Experimental results

[measured] CsNdHgSe3 (Cmcm, 24 atoms per cell, 153 K, diffraction): unit cell volume = 763.3 Å³, or 31.80 Å³ per atom
[measured] Cs2SeCl6 (cubic, Fm-3m, 36 atoms per cell): unit cell volume = 1080 Å³, or 30.00 Å³ per atom
[measured] MnFe2O4 (Fd-3m, Z = 8): unit cell volume = 616.3 Å³, or 11.01 Å³ per atom
[measured] NiAl2O4 (spinel, Fd-3m, Z = 8): unit cell volume = 519.7 Å³, or 9.28 Å³ per atom
[measured] H5PbC2SBrN6 (P21/c, 64 atoms per cell, 293 K, diffraction): unit cell volume = 821.9 Å³, or 12.84 Å³ per atom
[measured] Hg3S2Cl2 (α, cubic, I213, 28 atoms per cell): unit cell volume = 713.8 Å³, or 25.49 Å³ per atom
[measured] Pa (body-centred tetragonal, I4/mmm, 2 atoms per cell, 293 K): unit cell volume = 49.88 Å³, or 24.94 Å³ per atom
[measured] RbMnC3N3 (P21/c, Z = 4, 293 K, diffraction): unit cell volume = 559.4 Å³, or 17.48 Å³ per atom
[measured] K3NaCr2O8 (P-3m1, 14 atoms per cell, diffraction): unit cell volume = 223.4 Å³, or 15.96 Å³ per atom
[measured] Sr3AlO4H (I4/mcm, Z = 4, powder diffraction): unit cell volume = 509.2 Å³, or 14.15 Å³ per atom
[measured] MoF6 (Pnma, Z = 4, diffraction): unit cell volume = 415.5 Å³, or 14.84 Å³ per atom
[measured] PdF2 (rutile, P42/mnm, 6 atoms per cell): unit cell volume = 81.87 Å³, or 13.64 Å³ per atom
[measured] CF (I41/a, Z = 64, 125 K, diffraction): unit cell volume = 1616 Å³, or 12.62 Å³ per atom
[measured] YbZn2P2 (P-3m1, Z = 1, X-ray diffraction): unit cell volume = 95.51 Å³, or 19.10 Å³ per atom
[measured] ScCr6Ge6 (HfFe6Ge6 type, P6/mmm, Z = 1): unit cell volume = 185.5 Å³, or 14.27 Å³ per atom
[measured] MgO (rock-salt, Fm-3m, Z = 4, 298 K): unit cell volume = 74.62 Å³, or 9.33 Å³ per atom
[measured] Si3Bi4O12 (I-43d, 76 atoms per cell, diffraction): unit cell volume = 1093 Å³, or 14.38 Å³ per atom
[measured] AgSm3SiS7 (hexagonal, P63, 24 atoms per cell): unit cell volume = 499.1 Å³, or 20.80 Å³ per atom
[measured] CuH4C3IN (P-1, Z = 4, 298 K, diffraction): unit cell volume = 532.2 Å³, or 13.30 Å³ per atom
[measured] H6C3S2IN3 (C2/c, Z = 8, 150 K, diffraction): unit cell volume = 1612 Å³, or 13.44 Å³ per atom
[measured] KCu4As2 (CaCu4P2 type, R-3m, hexagonal axes, 21 atoms per cell): unit cell volume = 381.6 Å³, or 18.17 Å³ per atom
[measured] Si2W (I4/mmm, 6 atoms per cell, diffraction): unit cell volume = 80.87 Å³, or 13.48 Å³ per atom
[measured] LuNi4P2 (P42/mnm, Z = 2, powder X-ray diffraction): unit cell volume = 177.9 Å³, or 12.71 Å³ per atom
[measured] CuC5O6N3H5 (C2/c, Z = 8, 293 K, diffraction): unit cell volume = 1737 Å³, or 10.86 Å³ per atom
[measured] UFeAl (hexagonal, P-62m, Z = 3, X-ray diffraction): unit cell volume = 153.5 Å³, or 17.05 Å³ per atom
[measured] ErPd2Sn (Fm-3m, 16 atoms per cell, powder X-ray diffraction): unit cell volume = 298.6 Å³, or 18.66 Å³ per atom
[measured] Ti2N (anti-rutile type, P42/mnm, Z = 2, 298 K): unit cell volume = 74.18 Å³, or 12.36 Å³ per atom
[measured] NaMgF3 (Pnma, 20 atoms per cell, 200 K, diffraction): unit cell volume = 224.2 Å³, or 11.21 Å³ per atom
[measured] YH2 (CaF2 type, Fm-3m, 12 atoms per cell): unit cell volume = 141 Å³, or 11.75 Å³ per atom
[measured] Er2CoAl4Ge2 (I4/mmm, 18 atoms per cell, single crystal, single-crystal X-ray diffraction): unit cell volume = 324.7 Å³, or 18.04 Å³ per atom
[measured] LaGa3Cu (I4mm, 10 atoms per cell, 293 K, diffraction): unit cell volume = 191.7 Å³, or 19.17 Å³ per atom
[measured] Sr2AuN (Cmcm, Z = 4, diffraction): unit cell volume = 377.7 Å³, or 23.61 Å³ per atom